* trigonal tellurium in P3₁21: r2SCAN+rVV10, at 300 K with vibrations vibrationally corrected r²SCAN volume at room temperature 34.87 Å3/atom [experiment: volume 33.99 Å³/atom (diffraction)]